Computed values

Crystal & Space group & System & Theory & Remark & Result & expt. \\
\hline
SrZnMn(PO$_4$)$_2$ & P$\bar{1}$ & - & r²SCAN+U & - & mass-specific isochoric heat capacity at 298 K 0.562 J/g·K & - \\
K$_2$AgCuCl$_6$ & C2/m & - & r²SCAN+U+rVV10 & - & V$_{zz}$ at the K nucleus -0.69 ×10²¹ V/m²; quadrupole asymmetry parameter for potassium 0.63; magnitude of the K quadrupole coupling constant 1.00 MHz; highest zero-field quadrupole resonance frequency of the K nuclei 0.532 MHz; V$_{zz}$ at the Ag nucleus -2.91 ×10²¹ V/m²; quadrupole asymmetry parameter for silver 0.84 & - \\
Sr$_3$Ta$_6$Si$_4$O$_{26}$ & P$\bar{6}$2m & - & DFT-r2SCAN & - & 5d orbital population per Ta atom (occupied states) 2.3; VBM-referenced center of mass of the occupied Ta 5d partial DOS -3.69 eV; 3p orbital population per Si atom (occupied states) 0.9; VBM-referenced center of mass of the occupied Si 3p partial DOS -4.42 eV; 2p orbital population per O atom (occupied states) 5.0; VBM-referenced center of mass of the occupied O 2p partial DOS -2.44 eV & - \\
P4/mmm CoPt(101) on P63/mmc Ti2GaC(0001) & - & - & r²SCAN+rVV10 & - & shortest interatomic distance across the interface 2.46 angstrom & - \\
Nb3Co2Mg3 & P-62m & - & DFT-PBEsol & - & lowest zone-centre optic mode frequency (negative when imaginary) 92.41 cm^-1 & - \\
Hf$_2$NbGa & P4/mmm & (110) surface plane, 4.9 Å film & DFT-r2SCAN & - & surface energy per unit area 1.9 J/m² & - \\
CdBiI & P2$_1$/m & - & DFT (LDA) & - & effective mass of electrons 0.18 m_e & - \\
Zr$_2$IrSi$_2$ & Immm & - & DFT-r2SCAN & - & imaginary part of the interband dielectric function at 0.5 eV 45; imaginary part of the interband dielectric function at 0.75 eV 34; imaginary part of the interband dielectric function at 1 eV 35; imaginary part of the interband dielectric function at 1.25 eV 33; imaginary part of the interband dielectric function at 1.5 eV 26; imaginary part of the interband dielectric function at 2 eV 17 & - \\
SrV$_2$O$_6$ (strontium metavanadate) & C2/m & - & r²SCAN+D3(BJ) & doubtful & effective mass of electrons 1.97 m_e & - \\
Co$_2$CrGa Heusler alloy & - & (111) surface plane, outermost layer half a layer of Ga, subsurface Co & DFT-r2SCAN & - & surface energy per unit area 2.7 J/m² & - \\
SnGe$_{12}$Si$_4$ & Fd$\bar{3}$m & - & DFT-HSE06 & - & calculated energy gap 1.3 eV & - \\
MgWFe4 & F-43m & - & DFT-r2SCAN & - & real relative permittivity (n² − k²) at 633 nm 5.9; imaginary relative permittivity (2nk) at 633 nm 25 & - \\
ScAu$_4$In & I$\bar{4}$ & - & DFT-r2SCAN & - & E$_{form}$ -0.4 eV per atom & - \\
BeSnN$_2$ & I$\bar{4}$2d & - & DFT-r2SCAN & signs depend on the cell's orientation & optical-phonon contribution to the Pockels tensor element r$_{41}$ 1.36 pm/V; optical-phonon contribution to the Pockels tensor element r$_{63}$ 1.04 pm/V & - \\
AgSbS & Pnma & - & r²SCAN with spin–orbit coupling & The undoped crystal's own electrons and holes change the coefficient by 10 μV/K or more up to 10¹⁸ per cm³ at 300 K, up to 10¹⁹ at 600 K and up to 10²⁰ at 900 K, and the second set's often at heavier doping and lower temperature too. Those values, of which some even have their sign reversed, hang on the gap, and on giving electrons and holes the same relaxation time. r2SCAN usually makes a gap too narrow & S (undoped, 600 K) -61 μV K⁻¹; S (undoped, 900 K) -65 μV K⁻¹ & - \\
orthorhombic perovskite barium titanate & - & Ba$_{i}$ defect & r²SCAN with HSE06 band edges & By its imaginary polar vibration the perfect crystal would distort at 0 K, and these numbers are for the undistorted form & E(+2/+1) - E$_{VBM}$ 3.44 eV & - \\
CaHfPd$_2$ & P4/mmm & - & DFT-r2SCAN & - & magnitude of the Hf quadrupole coupling constant 891 MHz; highest zero-field quadrupole resonance frequency of the Hf nuclei 191 MHz; V$_{zz}$ at the Pd nucleus -4.72 ×10²¹ V/m²; quadrupole asymmetry parameter for palladium 0.00; magnitude of the Pd quadrupole coupling constant 75.4 MHz; highest zero-field quadrupole resonance frequency of the Pd nuclei 22.6 MHz & - \\
K2VCl6 & Immm & - & r²SCAN+U+rVV10 & - & magnetic polarization J 0.052 T & - \\
antifluorite potassium oxide & - & - & BEEF-vdW & - & V/N 23 Å^3/atom & volume 22.22 Å³/atom (diffraction) \\
Sr$_2$HgGe & Fm$\bar{3}$m & - & DFT-HSE06 & doubtful: it includes the strain energy of another functional's geometry & E$_{form}$ -0.6 eV per atom & - \\
Li$_8$Fe$_4$O$_{11}$ & P1 & - & r²SCAN+U & - & average Li Bader charge 0.90 e; average Fe Bader charge 1.86 e; average O Bader charge -1.33 e & - \\
Sr$_2$MgIr & R3m & - & r²SCAN+rVV10 & - & real relative permittivity (n² − k²) at 633 nm -4.4; imaginary relative permittivity (2nk) at 633 nm 13 & - \\
MgCd$_2$Te$_3$ & Cc & - & r²SCAN+rVV10 and r²SCAN & signs depend on the cell's orientation & piezoelectric coefficient d$_{11}$ 2.5 pC/N; piezoelectric coefficient d$_{12}$ -2.4 pC/N; piezoelectric coefficient d$_{13}$ -0.1 pC/N; piezoelectric coefficient d$_{15}$ 3.5 pC/N; piezoelectric coefficient d$_{24}$ 4.2 pC/N; piezoelectric coefficient d$_{26}$ -4.6 pC/N & - \\
Cd(CH$_4$N$_2$S)$_2$(SCN)$_2$·2H$_2$O & P$\bar{1}$ & V$_{N}$ defect & DFT-HSE06 & - & E(+1/0) - E$_{VBM}$ 2.53 eV; E$_{CBM}$ - E(+1/0) 2.21 eV; E(0/-1) - E$_{VBM}$ 2.67 eV; E$_{CBM}$ - E(0/-1) 2.06 eV; E(-1/-2) - E$_{VBM}$ 3.48 eV; E$_{CBM}$ - E(-1/-2) 1.26 eV & - \\